Calculated properties

## melt-quenched amorphous Hf0.58Si0.42O1.825N0.117
r2SCAN results
remark: a learned potential made the glass
ε_s: 11.440

## La2AgAu (Pmn2_1)
r2SCAN results
La-5d N(E_F) per eV per La atom: 0.85
La-4f N(E_F) per eV per La atom: 0.10
Ag-4d N(E_F) per eV per Ag atom: 0.033
Au-5d N(E_F) per eV per Au atom: 0.047

## CaCuF6 (P-1)
r2SCAN results
separation of the two highest valence bands in the VBM spin channel: 0.48 eV

## molybdenum tribromide (Fddd)
r²SCAN+U+rVV10 results
net magnetization: 0.0 μB per atom

## trigonal cesium bismuth bromide, (0001) face, CsBr3 termination above Bi
r²SCAN+rVV10 results
mean of the two principal surface stresses (tension positive): 0.1 N/m

## calcium orthostannate (Imma), Ca-site La, site 4e at 0 0.25 0.61
r²SCAN with HSE06 band edges results
(+1/0) defect level above the top of the valence band: 3.68 eV
(+1/0) defect level below the bottom of the conduction band: 0.06 eV

## alpha-potassium gadolinium tungstate
r2SCAN results
average frequency weighted by the K partial VDOS: 117 cm⁻¹
average frequency weighted by the Gd partial VDOS: 135 cm⁻¹
average frequency weighted by the W partial VDOS: 202 cm⁻¹
average frequency weighted by the O partial VDOS: 461 cm⁻¹

## goethite (FeO(OH)) (Pnma)
r²SCAN+U results
vibrational Helmholtz free energy at 50 K: 130 meV/atom
vibrational Helmholtz free energy at 100 K: 129 meV/atom
vibrational Helmholtz free energy at 200 K: 124 meV/atom
vibrational Helmholtz free energy at 298 K: 113 meV/atom
vibrational Helmholtz free energy at 600 K: 50 meV/atom
vibrational Helmholtz free energy at 1000 K: -82 meV/atom

## MnCoP4 (P2/m)
SevenNet-l3i5 (machine-learned potential) results
lowest Γ-point phonon frequency excluding acoustic modes (imaginary reported as negative): 108.2 cm⁻¹

## ZnSnAs2(101) deposited on ZnSnP2(101), lattice match 3
HSE06 results
remark: not checked against measurements
valence band lineup (ZnSnAs2 measured from ZnSnP2): 0.44 eV
conduction band lineup (ZnSnAs2 measured from ZnSnP2): -0.62 eV

## SrGaAlSe4 (P4/nbm)
r²SCAN+rVV10 results
K_0: 36 GPa

## RhPt3 (Cmmm)
r2SCAN results
enthalpy of formation: 0.0 eV/atom

## BiSbTe (Pnma)
r²SCAN+rVV10 results
position of the reflectivity dip: 550 nm
dip reflectance: 55 %

## In2VBr6 (R3)
HSE06 results
largest magnitude of the magnetisation integrated over one V-centred atomic sphere: 2.57 Bohr magnetons

## Ti3Cu4Si2 (P-62m)
r2SCAN results
Ti-3d N(E_F) per eV per Ti atom: 0.96
Cu-3d N(E_F) per eV per Cu atom: 0.12
Si-3p N(E_F) per eV per Si atom: 0.091

## CdGaSbSe (R3m), on the lattice of CdGaSbS
r2SCAN results
calculated direct band gap: 0.876 eV

## ferroelectric orthorhombic hafnium oxide
PBE0 results
V/N: 11 A^3/atom
experimental value: HfO2 (P21/c): volume = 11.53 Å³/atom (diffraction)

## AlP(110) deposited on AlAs(110)
HSE06 results
remark: this method missed its lab check
conduction band lineup (AlP measured from AlAs): -0.43 eV

## O3-type sodium chromium disulfide (R-3m)
r2SCAN results
elastic constant C11: 148 GPa
elastic constant C12: 35.3 GPa
elastic constant C13: 33.7 GPa
elastic constant C33: 100 GPa
elastic constant C44: 37.1 GPa
elastic constant C14: 11.8 GPa

## RbVBr3 (P6_3/mmc)
PET-OMat-S (machine-learned potential) results
enthalpy of formation: -1.4 eV/atom

## LaHfNbO5 (P2_1)
r²SCAN+rVV10 results
calculated energy band gap: 1.8 eV

## MgH4C4O6 (I222)
r2SCAN results
remark: signs depend on the cell's orientation
piezoelectric stress coefficient e14: -0.11 C/m²
piezoelectric stress coefficient e25: 0.11 C/m²
piezoelectric stress coefficient e36: 0.08 C/m²

## K2PbUBr8 (P2/m)
r²SCAN+U results
number of 3p electrons per potassium atom in filled states: 6.0
normalized first moment of the occupied K 3p projected density of states about the VBM: -12.37 eV
number of 6s electrons per lead atom in filled states: 2.0
normalized first moment of the occupied Pb 6s projected density of states about the VBM: -6.69 eV
number of 6p electrons per lead atom in filled states: 1.3
number of 6d electrons per uranium atom in filled states: 2.2

## eta-manganese(II) nitride
r²SCAN+U results
V/N: 11 A^3/atom